Computed values

Task: estimate the r²SCAN with spin–orbit coupling result for electrons in PbZrO3 (Pnma).
Answer: peak τ-scaled power factor σS²/τ at room temperature 5.7 ×10¹⁰ W/(m K² s), peak τ-scaled power factor σS²/τ at 600 K 19 ×10¹⁰ W/(m K² s) and peak τ-scaled power factor σS²/τ at 900 K 34 ×10¹⁰ W/(m K² s)

Q: What does r²SCAN+U give for trigonal Ag2FeGaO4 (P-3m1) (600 K)?
A: The 100 × F_cubic/F_harmonic at classical thermal displacements is 24, the percent of heat-carrying phonon scattering due to four-phonon processes is 20 and the percentage of lattice thermal conductivity from wave-like tunnelling is 4.

Task: estimate the r²SCAN result for tetragonal Sc3MgPd4 (I4/mmm).
Answer: enthalpy of formation -0.87 eV/atom

Task: estimate the r²SCAN result for Sc3RuGa3Si2 (P-62m).
Answer: calculated band-gap energy 0.00 eV

Task: estimate the HSE06 with spin–orbit coupling result for holes in Mg2ZnO3 (P-3m1).
Answer: peak τ-scaled power factor σS²/τ at room temperature 16 ×10¹⁰ W/(m K² s), peak τ-scaled power factor σS²/τ at 600 K 51 ×10¹⁰ W/(m K² s) and peak τ-scaled power factor σS²/τ at 900 K 80 ×10¹⁰ W/(m K² s)

Q: What does PBEsol, with the gap widened to HSE06's give for orthorhombic MgZnS2 (Pna21) (carriers: electrons)?
A: The ε∞ (scissor-corrected to the HSE06 gap) is 4.4 and the total (electronic + ionic) dielectric constant with the gap shifted to that of HSE06 is 7.2.

Task: estimate the r²SCAN, with HSE06's ε∞ result for monoclinic TiNbVO6 (P21).
Answer: ε(0) 146.0

Task: estimate the r²SCAN result for rhombohedral La2Zn15Ga2 (R-3m).
Answer: enthalpy of formation -0.30 eV/atom

Task: estimate the r²SCAN+rVV10 result for tetragonal Eu4Bi2O (I4/mmm).
Answer: mean atomic volume 28.9 Å3/atom

Q: What does rev-vdW-DF2 give for monoclinic BaCaGeS4 (P21/m)?
A: The enthalpy of formation is -1.55 eV/atom.

Task: estimate the r²SCAN+rVV10 result for monoclinic AuAlBr5 (C2/c).
Answer: DOS at the Fermi level 0.056 per eV per atom

Q: What does r²SCAN give for tetragonal BaCuAsF (P4/nmm)?
A: The unscreened free-electron (Drude) plasma energy is 3.36 eV, the smallest eigenvalue of the unscreened plasma frequency tensor is 0.22 eV, the energy of the lowest plasmon mode is 1.52 eV, the width Δ(ħω) of the transparency band above the plasmon is 0.47 eV, the percentage of solar radiation absorbed by an opaque slab is 65 % and the visible light transmittance of a 10 nm film is 71 %.

Q: What does HSE give for monoclinic SiO2 (P2/c)?
A: The calculated Eg (direct) is 7.54 eV and the calculated band gap in the presence of spin-orbit coupling is 7.50 eV.
Experiment gives SiO2 (P42/mnm) an optical gap of 8.75 eV (single crystal, 290 K, optical absorption threshold). Experiment gives SiO2 (amorphous, fused silica) a band gap of 9.0 eV (298 K).

Task: estimate the r²SCAN+rVV10 result for C13H13FN2OS (P-1).
Answer: nearest-neighbour C–S distance 1.68 Å

Q: What does r²SCAN+rVV10 give for cubic Rb2TcCl6 (Fm-3m)?
A: The average volume of rubidium atoms by Bader partitioning is 26.5 Å3, the average volume of technetium atoms by Bader partitioning is 12.2 Å3 and the average volume of chlorine atoms by Bader partitioning is 29.1 Å3.

Task: estimate the r²SCAN result for rhombohedral TlOsF6 (R-3m).
Answer: average volume of thallium atoms by Bader partitioning 31.5 Å3, average volume of osmium atoms by Bader partitioning 10.4 Å3 and average volume of fluorine atoms by Bader partitioning 15.5 Å3